Computed values

crystal & space group & case & method & bulk modulus [GPa] & measured \\
\hline
tetragonal RuTi$_{5}$Zn$_{4}$ & P4/mmm, tetragonal & - & DFT-r2SCAN & 129 & - \\
beta-brass (CuZn) & - & - & HSE06+D3 & 137 & bulk modulus = 116.2 GPa (298 K, adiabatic) \\
tetragonal Ga$_{2}$S$_{2}$Se & I4$_{1}$md, tetragonal & - & PET-OMat-S (machine-learned potential) & 25 & - \\
orthorhombic H$_{2}$Na$_{3}$NpO$_{6}$ & Fdd2, orthorhombic & - & DFT-r2SCAN & 41 & - \\
orthorhombic AgRhVW & Pmmm, orthorhombic & - & DFT-HSE06 & 242 & - \\
orthorhombic Mg$_{14}$NiO$_{16}$Zn & Pmmm, orthorhombic & - & r²SCAN+U & 171 & - \\
monoclinic BHO$_{9}$P$_{2}$RbV & P2$_{1}$/c, monoclinic & - & r²SCAN+U & 46 & - \\
Ca2CdP2 & Cmc21 & - & DFT-r2SCAN & 53 & - \\
rhombohedral HNbSSe & R3m, rhombohedral & superlattice, 1/1 stacking & SevenNet-0+D3(BJ) (machine-learned potential) & 70 & - \\
SnGe7 & P-43m & - & DFT-r2SCAN & 65 & - \\
szomolnokite (FeSO$_{4}$·H$_{2}$O) & C2/c, monoclinic & - & HSEsol, Reuss's bound, as under hydrostatic pressure & 48 & bulk modulus = 45 GPa (high-pressure diffraction) \\
Nb4MgC2As & P-6m2 & - & PET-OMAD-S (machine-learned potential) & 136 & - \\
In4Se3S & P63mc & - & r²SCAN+rVV10 & 29 & - \\
monoclinic CN$_{3}$Ti$_{2}$V$_{2}$ & Pm, monoclinic & - & DFT-PBEsol & 309 & - \\
monoclinic Se$_{4}$TaTi & P2/m, monoclinic & - & r²SCAN+rVV10 & 39 & - \\
hexagonal AlMgS$_{7}$Y$_{3}$ & P6$_{3}$, hexagonal & - & DFT-r2SCAN & 62 & - \\